Calculated properties

Li3BS3 (space group Pnma); HSE06+D3; volume: 16.6 Å³/atom [experiment: volume 18.05 Å³/atom (293 K, diffraction)]
Ca2Co(BO3)2 (space group C2/m); r²SCAN+U; volume: 10.4 Å³/atom
LaCoNb2O7Br (space group No. 123), -0.75% biaxial strain in the (001) plane; PET-OMat-S (machine-learned potential); volume: 15.4 Å³/atom
SmCo(SeO3)2Cl (space group No. 2); r²SCAN+U; volume: 15.4 Å³/atom [experiment: volume 15.36 Å³/atom (diffraction)]
Rb3Cd2NiF9 (space group No. 164); r²SCAN+U; volume: 15.8 Å³/atom
ZrPdHg2 (space group No. 123); LDA; volume: 18.7 Å³/atom
Na2Mg3Pb2 (space group R-3m); r2SCAN; volume: 26.8 Å³/atom
Ti5NbIr6 (space group No. 71); r2SCAN; volume: 15.0 Å³/atom
Pt3Se (space group No. 63); PET-OMAD-S (machine-learned potential); volume: 16.2 Å³/atom
W2Tc5Ge2 (space group No. 107); r2SCAN; volume: 14.6 Å³/atom
In2Al3As5 (space group C2); r²SCANh; volume: 24.7 Å³/atom
Li2CaGeSe4 (space group No. 121); r2SCAN; volume: 23.2 Å³/atom